{"formula": "CaAu₉Al₂", "sg": "#141", "xc": "DFT (r2SCAN)", "distance to the convex hull [meV/atom]": 40, "cohesive energy [eV atom⁻¹]": 3.70, "total DOS at the Fermi energy [per eV per atom]": 0.32, "band-structure Sommerfeld coefficient γ_band [mJ/(mol K²)]": 9.1, "volumetric mass density [g/cm³]": 13.91, "heat of formation with spin-orbit effects included [eV atom⁻¹]": -0.370}
{"formula": "KRb2MoSe4", "sg": "I-42m", "xc": "PBEsol+DMFT", "electronic specific-heat coefficient γ [mJ/(mol K²)]": 26.616}
{"formula": "Nb₄P₃N", "sg": "#194", "xc": "r2SCAN+rVV10, harmonic, at constant volume", "constant-volume heat capacity at 298 K (r2SCAN, harmonic approximation) [J/(mol K)]": 168.0}
{"formula": "CoInTiS₃", "sg": "#11", "xc": "r2SCAN+rVV10", "vibrational entropy at 50 K [J/(mol K)]": 27.0, "vibrational entropy at 100 K [J/(mol K)]": 67.2, "vibrational entropy at 200 K [J/(mol K)]": 138.0, "vibrational entropy at 298 K [J/(mol K)]": 190.2, "vibrational entropy at 600 K [J/(mol K)]": 289.2, "vibrational entropy at 1000 K [J/(mol K)]": 364.8}
{"formula": "ScZn₄Ga", "sg": "#191", "xc": "DFT (r2SCAN)", "distance to the convex hull [meV/atom]": 98, "cohesive energy [eV atom⁻¹]": 2.36, "total DOS at the Fermi energy [per eV per atom]": 0.34, "band-structure Sommerfeld coefficient γ_band [mJ/(mol K²)]": 4.80, "volumetric mass density [g/cm³]": 6.51}
{"formula": "calcium metatantalate (CaTa2O6)", "sg": "#12", "xc": "DFT (PBEsol)", "softest optical mode frequency at q = 0 (negative if unstable) [1/cm]": 114.9, "⟨ε_∞⟩": 4.028, "average linear CTE at 300 K [×10⁻⁶ K⁻¹]": 4.858, "Grüneisen coefficient at a temperature of 300 K": 0.630, "isobaric heat capacity C_p at T = 300 K [J/(mol K)]": 171.27, "entropy S at T = 298.15 K [J/(mol K)]": 185.67}
{"formula": "CoNiSi₂", "sg": "#26", "xc": "PBEsol+DMFT", "electronic specific-heat coefficient γ [mJ/(mol K²)]": 3.808}
{"formula": "NpSbS", "sg": "#129", "xc": "DFT (r2SCAN)", "distance to the convex hull [meV/atom]": 0.0, "cohesive energy [eV atom⁻¹]": 4.80, "total DOS at the Fermi energy [per eV per atom]": 0.04, "band-structure Sommerfeld coefficient γ_band [mJ/(mol K²)]": 0.30, "volumetric mass density [g/cm³]": 8.70, "heat of formation with spin-orbit effects included [eV atom⁻¹]": -1.443}
{"formula": "CaAs2O6", "sg": "P-31m", "xc": "r2SCAN, quasi-harmonic to first order, at constant pressure, with the electrons' part, if any", "r2SCAN-calculated heat capacity Cp at 300 K [J/(mol K)]": 156.6}
{"formula": "wurtzite boron monoarsenide (BAs)", "experiment": "BAs (F-43m): heat capacity 34.98 J/(mol K) (300 K, handbook value), standard entropy 31.5 J/(mol K) (298 K); BAs (cubic, F-43m): Grüneisen parameter 0.82; BAs (zincblende, F-43m): linear thermal expansion coefficient 3.6 10⁻⁶/K", "xc": "PET-OMAD-S (machine-learned potential)", "average linear CTE at 300 K [×10⁻⁶ K⁻¹]": 1.106, "Grüneisen coefficient at a temperature of 300 K": 0.216, "isobaric heat capacity C_p at T = 300 K [J/(mol K)]": 34.78, "entropy S at T = 298.15 K [J/(mol K)]": 33.66}
{"formula": "wurtzite beryllium telluride (BeTe)", "experiment": "BeTe (zinc blende, F-43m): linear thermal expansion coefficient 7.66 10⁻⁶/K (300 K)", "xc": "DFT (r2SCAN)", "average linear CTE at 300 K [×10⁻⁶ K⁻¹]": 7.789, "Grüneisen coefficient at a temperature of 300 K": 0.917, "isobaric heat capacity C_p at T = 300 K [J/(mol K)]": 41.72, "entropy S at T = 298.15 K [J/(mol K)]": 52.68}
{"formula": "Li2O", "sg": "Fm-3m", "experiment": "standard entropy 38 J/(mol K) (cubic)", "xc": "DFT (r2SCAN)", "vibrational entropy at 50 K [J/(mol K)]": 0.3, "vibrational entropy at 100 K [J/(mol K)]": 3.3, "vibrational entropy at 200 K [J/(mol K)]": 18.0, "vibrational entropy at 298 K [J/(mol K)]": 35.4, "vibrational entropy at 600 K [J/(mol K)]": 78.0, "vibrational entropy at 1000 K [J/(mol K)]": 114.0}
{"formula": "CrCo₂Pt₃", "sg": "#65", "xc": "DFT (r2SCAN)", "distance to the convex hull [meV/atom]": 44, "cohesive energy [eV atom⁻¹]": 5.22, "total DOS at the Fermi energy [per eV per atom]": 0.54, "band-structure Sommerfeld coefficient γ_band [mJ/(mol K²)]": 7.62, "volumetric mass density [g/cm³]": 15.15, "heat of formation with spin-orbit effects included [eV atom⁻¹]": -0.212}
{"formula": "YSc₂GaN", "sg": "#123", "xc": "DFT (r2SCAN)", "distance to the convex hull [meV/atom]": 39, "cohesive energy [eV atom⁻¹]": 5.17, "total DOS at the Fermi energy [per eV per atom]": 0.44, "band-structure Sommerfeld coefficient γ_band [mJ/(mol K²)]": 5.20, "volumetric mass density [g/cm³]": 4.78}
{"formula": "HfNbSi₂P₂", "sg": "#99", "xc": "DFT (r2SCAN)", "distance to the convex hull [meV/atom]": 78, "cohesive energy [eV atom⁻¹]": 5.59, "total DOS at the Fermi energy [per eV per atom]": 0.23, "band-structure Sommerfeld coefficient γ_band [mJ/(mol K²)]": 3.30, "volumetric mass density [g/cm³]": 6.78, "heat of formation with spin-orbit effects included [eV atom⁻¹]": -0.770}
{"formula": "Hg₃OCl₄", "sg": "#198", "xc": "DFT (r2SCAN)", "vibrational entropy at 50 K [J/(mol K)]": 79.2, "vibrational entropy at 100 K [J/(mol K)]": 164.0, "vibrational entropy at 200 K [J/(mol K)]": 273.6, "vibrational entropy at 298 K [J/(mol K)]": 344.8, "vibrational entropy at 600 K [J/(mol K)]": 478.4, "vibrational entropy at 1000 K [J/(mol K)]": 579.2}